Calculated properties

crystal & space group & case & experimental value & method & remark & result \\
\hline
CuMgO2 & P2_1/m & - & - & r²SCAN & - & energy separation to the next valence band of the same spin 0.06 eV \\
titanium selenide Ti$_{2}$Se$_{5}$ & P$\bar{3}$m1 & - & - & r2SCAN+rVV10 & - & net magnetic moment μ 0.00 Bohr magnetons per atom \\
intermetallic ScCuIn & P$\bar{6}$m2 & - & - & r²SCAN & - & real part ε$_{1}$ of the complex permittivity for 633 nm light -5.3; imaginary part of the dielectric function at 633 nm 12 \\
silver iron vanadium oxide Ag$_{3}$FeV$_{2}$O$_{8}$ & C2/c & absolute temperature 300 K & - & r2SCAN+U & - & lattice contribution to the thermal conductivity along a within one grain of size 100 nm 1.1 W/mK; κ$_{L}$ along b in a single 100 nm grain 0.93 W/mK; κ$_{L}$ ∥ c (within one 100 nm grain) 0.75 W/mK \\
scandium aluminum oxide Sc$_{3}$Al$_{5}$O$_{12}$ & Ia$\bar{3}$d & - & - & r²SCAN & - & compression modulus 194 GPa \\
La4RuAu & C2/c & - & - & PET-OMAD-S (machine-learned potential) & without LO-TO splitting & highest phonon wavenumber at q = 0 (without LO–TO splitting) 152 cm^-1 \\
orthorhombic bismuth sulphide & - & interstitial bismuth & - & r2SCAN+rVV10 with HSE06 band edges & - & (3+/+) transition level above the valence band 1.34 eV; (3+/+) transition level below the conduction band 0.64 eV \\
calcium indium nitride Ca$_{2}$InN & R$\bar{3}$m & - & - & r²SCAN & - & density of states at the Fermi energy 0.28 per eV per atom \\
YFePt6 & P4/mmm & - & - & r²SCAN & - & avg. Im ε$_{inter}$ for λ from 800 to 2500 nm 40 \\
λ-WFe$_{2}$ & - & (11$\bar{2}$2)-oriented surface & - & r²SCAN & - & electron work function 4.42 eV \\
intermetallic Nb$_{2}$CrFe & Fm$\bar{3}$m & - & - & r²SCAN & - & nearest-neighbour Nb–Cr distance 2.66 Å; nearest-neighbour Nb–Fe distance 2.66 Å \\
In2Se & Pnnm & - & - & r2SCAN+rVV10 & - & mean atoms-in-molecules (AIM) charge on In 0.46 e; mean atoms-in-molecules (AIM) charge on Se -0.92 e \\
Tb4MgIr & F-43m & - & - & r²SCAN & - & E$_{form}$ -0.48 eV per atom \\
CaY2S4 & P2/m & (111) surface & - & r2SCAN+rVV10 & - & E$_{vac}$ − E$_{VBM}$ 5.63 eV \\
BaRh2Si2 & Fddd & - & - & r²SCAN & - & cell volume per atom 20.6 Å3/atom \\
amorphous Hf$_{0.3333}$O$_{0.6667}$ & - & interstitial aluminum atom & - & HSE06 & this method missed its lab check; a learned potential made the glass; only 3 of 6 sites gave a value & σ[ε$_{vert}$(+2→+3) − E$_{VBM}$] over sites 0.36 eV \\
ZnN2F2 & C2/m & at 1 GPa & - & HSE06+D3(BJ) & doubtful; without LO-TO splitting & highest phonon wavenumber at q = 0 (without LO–TO splitting) 2487 cm^-1 \\
Ag$_{3}$PSe$_{4}$(010) [Pmn2$_{1}$]/CdS(10$\bar{1}$0) [P6$_{3}$mc] heterojunction & - & - & - & r2SCAN+rVV10 with HSE06 band edges & - & valence band offset of Ag$_{3}$PSe$_{4}$ with respect to CdS 0.53 eV; conduction band offset of Ag$_{3}$PSe$_{4}$ with respect to CdS -0.33 eV \\
BaSb$_{4}$O$_{6}$ & P4/mmm & - & - & revTPSS & doubtful: it includes the strain energy of another functional's geometry & E$_{form}$ -1.37 eV per atom \\
Bi4As3S & Pm & - & - & r2SCAN+rVV10 & - & Im ε$_{inter}$ at ħω = 0.5 eV 82; Im ε$_{inter}$ at ħω = 0.75 eV 35; Im ε$_{inter}$ at ħω = 1 eV 21; Im ε$_{inter}$ at ħω = 1.25 eV 35; Im ε$_{inter}$ at ħω = 1.5 eV 57; Im ε$_{inter}$ at ħω = 2 eV 54 \\
white elemental phosphorus & P$\bar{1}$ & pressurized to 1.5 GPa & - & rVV10 & - & lowest zone-center optical phonon frequency (negative if imaginary) 25.49 cm^-1 \\
chalcopyrite CuBSe2 & I-42d & interstitial Se & - & r2SCAN with HSE06 band edges & - & 0–0 transition energy for hole capture starting from charge state -2 1.71 eV; relaxation energy for hole capture in charge state -2 0.24 eV; emission peak energy for radiative hole capture in charge state -2 1.47 eV; emission FWHM at room temperature for hole capture in charge state -2 0.27 eV \\
W$_{58}$Al$_{21}$Zr$_{21}$ glass & - & - & - & r²SCAN & a learned potential made the glass & harmonic c$_{V}$ at 500 K 0.185 J/g·K; harmonic c$_{V}$ at 600 K 0.186 J/g·K \\
strontium gallium vanadium oxide Sr$_{2}$GaVO$_{6}$ & Fm$\bar{3}$m & - & - & r²SCAN & - & cell volume per atom 11.4 Å3/atom \\
lead aluminum zirconium oxide PbAl$_{2}$ZrO$_{6}$ & R32 & - & - & PBEsol & - & cell volume per atom 10.4 Å3/atom \\
europous iodide & Pnma & - & volume = 41.82 Å³/atom (293 K, diffraction) & CHGNet 0.3.0 (machine-learned potential) & - & cell volume per atom 43.6 Å3/atom \\
magnesium metavanadate & Amm2 & - & MgV2O6 (C2/m): formation enthalpy = -526.19 kcal/mol (298 K) & r²SCAN & - & E$_{form}$ -2.60 eV per atom \\
Ga$_{5}$O$_{6}$(BO$_{3}$) & Cmc2$_{1}$ & - & - & HSE06 & - & net magnetic moment μ 0.00 Bohr magnetons per atom \\
Fe$_{1.5}$Cr$_{0.5}$O$_{3}$ & R$\bar{3}$c & random substitutional alloy & - & r2SCAN+U & - & E$_{form}$ -1.86 eV per atom \\
Na7SbO6 & R3 & - & - & r²SCAN & - & lowest zone-center optical phonon frequency (negative if imaginary) 75.37 cm^-1; average electronic part of the relative permittivity 2.898; long-wavelength refractive index n$_{∞}$ averaged over polarisation directions 1.702; n$_{e}$ − n$_{o}$ -0.011 \\
C8H24N2O4S & P42/nmc & - & - & r2SCAN+rVV10 & - & energy above the ground-state hull 127 meV/atom; cohesive energy 4.01 eV per atom; ρ 1.37 g/cm3 \\
intermetallic Hf$_{2}$NbAl & Cmcm & - & - & PET-OMat-S (machine-learned potential) & - & Hill-averaged shear modulus G$_{H}$ 45.01 GPa; VRH Young's modulus 119.7 GPa; Poisson's ratio ν$_{H}$ in the Hill approximation 0.330; polycrystalline longitudinal sound velocity 4.183 km/s; transverse elastic wave velocity in the polycrystal 2.107 km/s; elastic Debye temperature θ$_{D}$ 261.2 K \\